{"formula": "LiCa2Ga3", "sg": "Cm", "xc": "r2SCAN, for the best-conducting or the mean polarisation", "remark": "above a zero of ε1 at 1.18 eV that is too damped to count", "energy of the lowest plasmon for the best-conducting or the mean polarisation [eV]": 12.49}
{"formula": "Sr3AlO4F", "sg": "I4/mcm", "case": "electrons", "xc": "HSE06+SOC", "Seebeck coefficient at 300 K (doping 1e+18 per cm³) [μV/K]": -376, "Seebeck coefficient at 300 K (doping 1e+19 per cm³) [μV/K]": -188, "Seebeck coefficient at 300 K (doping 1e+20 per cm³) [μV/K]": -56}
{"formula": "TiIr4Zn2Ga", "sg": "P4/mmm", "case": "Mo incorporated on the Ti sublattice, 1 in 4", "xc": "r2SCAN+SOC", "substitution energy [eV]": 2.6}
{"formula": "NaLi2NpI6", "sg": "R3", "xc": "r2SCAN+rVV10", "nearest neighbours (Li–I) [Å]": 2.96, "nearest neighbours (Na–I) [Å]": 3.11, "nearest neighbours (Np–I) [Å]": 3.11}
{"formula": "CeNiSb2", "sg": "P21/m", "xc": "r2SCAN", "log moment slope with log volume": 1.15, "hydrostatic bulk modulus [GPa]": 65.5}
{"formula": "scheelite ThGeO4", "xc": "r2SCAN", "electronic permittivity by r2SCAN": 4.11}
{"formula": "CsAuTe", "sg": "Pmma", "xc": "HSE06+SOC", "undoped Seebeck coefficient (900 K) [μV/K]": -543}
{"formula": "La2NiZn3Ga4", "sg": "P-4m2", "xc": "r2SCAN", "colour CIELAB (L*)": 80, "colour CIELAB (a*)": -2, "colour CIELAB (b*)": 4, "colour CIELAB (C*)": 4}
{"formula": "SrPd3As2", "sg": "C2/m", "xc": "r2SCAN", "colour CIELAB (L*)": 72, "colour CIELAB (a*)": 2, "colour CIELAB (b*)": 5, "colour CIELAB (C*)": 5}
{"formula": "LaZr2Ag", "sg": "P4mm", "xc": "r2SCAN", "states at the Fermi level per eV per atom of its element (La 5d)": 1.28, "states at the Fermi level per eV per atom of its element (La 4f)": 0.15, "states at the Fermi level per eV per atom of its element (Zr 4d)": 0.69, "states at the Fermi level per eV per atom of its element (Ag 4d)": 0.039}
{"formula": "K3Na2TlF9", "sg": "P-3m1", "xc": "r2SCAN", "field gradient Vzz (Na) [×10²¹ V/m²]": -0.30, "field gradient's asymmetry (Na)": 0.00, "quadrupole coupling size (Na) [MHz]": 0.747, "highest NQR line (Na) [MHz]": 0.374, "field gradient Vzz (Tl) [×10²¹ V/m²]": -7.12, "field gradient's asymmetry (Tl)": 0.00}
{"formula": "CaMgSnF6", "sg": "P312", "xc": "r2SCAN", "powder d [pm/V]": 0.39, "largest d with pump and harmonic polarised alike [pm/V]": 0.56, "Miller ratio [pm/V]": 0.116}
{"formula": "Fr3Ru2O8", "sg": "R-3m", "xc": "HSE06", "calculated band gap [eV]": 0.0}
{"formula": "BSb", "sg": "P42/mnm", "xc": "PET-OMat-S (machine-learned potential)", "volume [Å³/atom]": 19}
{"formula": "Sr2Al2O5", "sg": "C2/m", "xc": "HSE06", "calculated smallest direct gap [eV]": 5.670}
{"formula": "La6Ru2RhPt", "sg": "R3", "xc": "r2SCAN", "mean Bader basin volume (La) [Å³]": 27.8, "mean Bader basin volume (Ru) [Å³]": 31.8, "mean Bader basin volume (Rh) [Å³]": 31.0, "mean Bader basin volume (Pt) [Å³]": 33.5}
{"formula": "KNa2CuBr4", "sg": "Cmcm", "xc": "r2SCAN+rVV10", "field gradient Vzz (K) [×10²¹ V/m²]": 0.141, "field gradient's asymmetry (K)": 0.27, "quadrupole coupling size (K) [MHz]": 0.206, "highest NQR line (K) [MHz]": 0.104, "field gradient Vzz (Na) [×10²¹ V/m²]": 0.36, "field gradient's asymmetry (Na)": 0.14}
{"formula": "BaTi(AsO4)2", "sg": "C2/m", "xc": "HSE06", "calculated band gap [eV]": 4.3}
{"formula": "CrVO4", "sg": "Imma", "xc": "r2SCAN+U", "mean Bader charge (Cr) [e]": 1.95, "mean Bader charge (V) [e]": 2.34, "mean Bader charge (O) [e]": -1.07}
{"formula": "Ba2IrPd3Sb4", "sg": "P-4m2", "xc": "r2SCAN", "states at the Fermi level per eV per atom of its element (Ba 5d)": 0.49, "states at the Fermi level per eV per atom of its element (Ir 5d)": 1.20, "states at the Fermi level per eV per atom of its element (Pd 4d)": 0.31, "states at the Fermi level per eV per atom of its element (Sb 5s)": 0.055, "states at the Fermi level per eV per atom of its element (Sb 5p)": 0.50}
{"formula": "K5Ti3F14", "sg": "P4/mnc", "xc": "r2SCAN+U", "electrons per atom (filled shells, K 3p)": 6.0, "band centre from the valence band top (filled shells, K 3p) [eV]": -13.61, "electrons per atom (filled shells, Ti 3d)": 1.9, "band centre from the valence band top (filled shells, Ti 3d) [eV]": -3.68, "electrons per atom (filled shells, F 2p)": 5.7, "band centre from the valence band top (filled shells, F 2p) [eV]": -5.62}
{"formula": "TiTa2NiSi4", "sg": "Pmm2", "case": "at 1.5 GPa", "xc": "LDA", "density of states within about 0.2 eV of the Fermi level [states/eV per atom]": 0.661}
{"formula": "PrRh3B2", "sg": "P6/mmm", "xc": "PBEsol", "remark": "doubtful: the k-mesh, or the interpolation on it, may be too coarse", "lattice constant a [Å]": 5.419, "lattice constant c [Å]": 3.065, "experiment": "a = 5.461, c = 3.105 Å (diffraction)"}
{"formula": "Sc12Fe6Sn", "sg": "Im-3", "xc": "r2SCAN", "log moment slope with log volume": 1.22, "hydrostatic bulk modulus [GPa]": 72.3}